## Sr2ZnWO6 in I4/m, (100) surface, 5.5 Å film
HSE12s results
calculated smallest direct gap: 4.818 eV

## KMnCrF6 in P-31c
r2SCAN+U results
energy above hull: 10 meV/atom
density: 3.03 g/cm³
observed: KMnCrF6 (tetragonal): density 3.377 g/cm³ (X-ray density)

## Zr2ON2 in P1
r2SCAN + spin-orbit coupling results
valence spin splitting: 0.00 meV
conduction spin splitting: 0.00 meV

## anti-Ruddlesden–Popper Ca4Bi2O, under biaxial strain of +4.5% in the (100) plane, other dimensions fixed
DFT-r2SCAN results
calculated smallest direct gap: 1.317 eV

## VPd6Al in P4/mmm
DFT-r2SCAN results
density: 10.26 g/cm³
energy above competing phases: 2 meV/atom
cohesive energy: 4.57 eV/atom
states at Fermi level: 0.58 per eV per atom

## LuPdGa in Pnma
the bands' velocities (r2SCAN, with PBEsol's spin-orbit correction) results
plasma energy in r2SCAN, with any correction for spin-orbit coupling: 4.37 eV

## chalcopyrite magnesium germanium phosphide, Ge_P defect
r2SCAN with HSE06 band edges results
transition level above valence band (+1/0): 0.29 eV
transition level below conduction band (+1/0): 1.82 eV
transition level above valence band (0/-1): 1.04 eV
transition level below conduction band (0/-1): 1.07 eV

## ZrPt2Ge3 in Pm
MS-PBEl results
density of states within about 0.2 eV of the Fermi level: 0.538 states/eV per atom

## AgBiPdF6 in P42nm
DFT-HSE06 results
electronic permittivity: 2.90
refractive index: 1.70
birefringence: 0.052
reflectance below the gap: 0.068
electronic polarisability: 13.7 Å³ per formula unit

## C14H14N4O6 in P-1, +3% [100] uniaxial strain, lateral dimensions fixed
HISS results
calculated band gap: 4.2 eV

## NaGaO2 in Pna21
r2SCAN+rVV10 results
shear modulus: 33 GPa
Young's modulus: 88 GPa

## Sc6MnAs2 in P-62m
DFT-r2SCAN results
magnetisation: 0.095 T
spin polarisation at Fermi level: 41 %

## Li3PaPu2Te6 in C2/m
r2SCAN+rVV10 results
states at the Fermi level: 0.81 per eV per atom

## SrGaBi2 in P4/nmm
r2SCAN+rVV10 results
calculated band gap: 0.0 eV

## La3Ni8In in R3m
DFT-r2SCAN results
permittivity at 633 nm (ε1): 2.8
permittivity at 633 nm (ε2): 26

## LaMgAg2Au4 in R-3m
DFT-r2SCAN results
resistivity times mean free path along worst axis: 22.3 ×10⁻¹⁶ Ω m²

## zinc(II) oxide, under biaxial strain of +1.6% in the (10-10) plane
PET-MAD-S 1.6 (machine-learned potential) results
volume: 12 Å³ per atom
observed: unstrained ZnO (P63mc): volume 11.80 Å³/atom (diffraction)

## Sc3Fe7B2 in P6_3/mmc
DFT-r2SCAN results
largest atomic moment: 2.64 μB
magnetisation: 0.97 T
size of the spin polarisation at Fermi level: 5 %
lead of parallel spins over the best other order: 19 meV per magnetic atom

## Li2BeS2 in I-42d
DFT-HSE06 results
volume: 16 Å³ per atom

## La2PdAu3Si4 in P-4m2
DFT-r2SCAN results
interband ε2 (3 eV): 12
interband ε2 (5 eV): 7.3

## LuGaSe2 in Pm
mBEEF results
hole mass (harmonic mean over directions): 0.087 m_e

## CuPtI6 in C2/m
SG4 results
remark: doubtful: the average over energy may be far from the value at the Fermi level itself, and can even change the other way
density of states within about 0.2 eV of the Fermi level: 0.667 states/eV per atom

## NbNiIr2 in P4/mmm
DFT-r2SCAN results
states at Fermi level with spin-orbit coupling: 0.38 per eV per atom
cohesive energy with spin-orbit coupling: 6.43 eV/atom

## Hg4SeS3 in P-43m
r2SCAN+rVV10 results
volume: 26 Å³ per atom